| Crystal | Space group | System | Method | Result | lab value |
|---|---|---|---|---|---|
| monoclinic Y2O3 | C2/m | no spin | r2SCAN | volume per atom 13.8 Å³ per atom | Y2O3 (Ia-3): volume 14.89 Å³/atom (diffraction) |
| LaCo2PN | Cmcm | - | r2SCAN | unscreened Drude plasma energy 2.47 eV; minimum principal-axis bare plasma energy ħω_p,min 1.88 eV; energy of the lowest-lying plasmon 15.23 eV; solar absorptance at zero transmittance 50 %; daylight transmission at 10 nm thickness 37 %; hyperbolic window width 0.00 eV | - |